Simulation summary

formula & symmetry & system & theory & average volume per atom [Å^3/atom] & observed \\
\hline
F4Ge & I-43m, cubic & - & r2SCAN+rVV10 & 15 & volume 16.50 Å³/atom (diffraction) \\
NbS2 & P63/mmc & started as P63/mmc & r2SCAN+D3(BJ) & 19 & - \\
Al2Cu2HfNi2Zr & P-4m2, tetragonal & - & r²SCAN & 14 & - \\
CdGeRu4Ta2 & I4_1/amd, tetragonal & - & r2SCAN+rVV10 & 15 & - \\
SrMgPdSi2 & I-4m2 & - & PET-OMat-S (machine-learned potential) & 20 & - \\
CoMoTiW & Imm2, orthorhombic & +1% [010] uniaxial strain & HSE & 15 & - \\
TiMoAu & P4/nmm & - & SevenNet-0 (machine-learned potential) & 16 & - \\
BrCd2IO4Sb2 & Pm, monoclinic & - & r2SCAN+rVV10 & 20 & - \\
Cl6GaInNp & P4_2nm, tetragonal & - & r2SCAN+U & 35 & - \\
CaGaAlSe4 & Cmcm & - & PET-OMat-S (machine-learned potential) & 27 & - \\
Bi3Hg4K & P4/mmm, tetragonal & - & GGA-PBEsol & 31 & - \\
NaScW2O8 & I-4 & - & r²SCAN & 12 & - \\
CaZn2 & Fd-3m, cubic & - & r²SCAN & 20 & - \\
MoPdRh & I4mm, tetragonal & - & r²SCAN & 15 & - \\
AlO12Rb2U3 & R-3m, rhombohedral & - & r²SCAN & 17 & - \\
Al2CaO4 & P2_1/m, monoclinic & +1.2% [100] uniaxial strain & GGA-PBEsol & 10 & unstrained Al2CaO4 (P21/c): volume 12.73 Å³/atom (diffraction) \\
Be3SeTe3Zn & R3m, rhombohedral & - & GGA-PBEsol & 22 & - \\
B3N5Sc2 & I-4m2, tetragonal & under 2 GPa pressure & HSE & 9 & - \\
Li2MnS3 & C2/m, monoclinic & - & r²SCAN & 16 & - \\
Br2Zr & P6_3/mmc, hexagonal & - & HSE06+D3 & 23 & - \\
Ba3SrBi2In2S10 & Cm & - & GGA-PBEsol & 26 & - \\
IrSiTb & Pnma, orthorhombic & - & r²SCAN & 18 & volume 17.88 Å³/atom (diffraction) \\
BBaF5 & Pmn2_1, orthorhombic & biaxially strained by +0.5% in the (001) plane & GGA-PBEsol & 14 & - \\
V2SeS3 & Pm & - & r2SCAN+rVV10 & 18 & - \\